According to rSCAN, HfZrSr$_{2}$O$_{6}$ in #123 has a computed band gap of 3.9 eV.
At the GW (G0W0 from r2SCAN) level, TiLi$_{3}$S$_{3}$I in #6 shows a computed band gap of 2.2 eV.
At the r2SCAN+D4 level, β-ZnC$_{2}$O$_{4}$ shows a computed band gap of 3.7 eV.
At the GW (G0W0 from PBE) level, ZnTe in #216 (ε$_{biax}$ = -1.5% in the (001) plane) shows a computed band gap of 2.3 eV. As measured, unstrained ZnTe (F-43m) has a band gap of 2.26 eV.
According to HSE06 hybrid DFT, SnMgNa$_{2}$Te$_{4}$ in #31 has a computed band gap of 1.7 eV.
According to HSE06 hybrid DFT, PtRb$_{2}$As$_{2}$ in #63 has a computed band gap of 1.3 eV.
At the r2SCAN meta-GGA level, BaRu2P2 in I4/mmm shows a computed band gap of 0.0 eV.
According to HSE06 hybrid DFT, Ba$_{2}$P$_{2}$S$_{6}$ in #14 has a computed band gap of 4.3 eV. In the lab, it shows a band gap of 4.3 eV (powder, 295 K, UV-vis diffuse reflectance).
At the HSE06 hybrid DFT level, LiCdAlF6 in R-3 shows a computed band gap of 7.2 eV.
According to PBE0@PBE, Li3Sb in Fm-3m (+1.6% uniaxial strain along [110]) has a computed band gap of 1.7 eV. Experiment gives unstrained Li3Sb (β, Fm-3m) a band gap of 1.25 eV.
According to DFT-LDA, HfTiC in Cmmm has a computed band gap of 0.0 eV.
According to r2SCAN meta-GGA, V$_{2}$P$_{2}$O$_{7}$ in #12 has a computed band gap of 2.7 eV.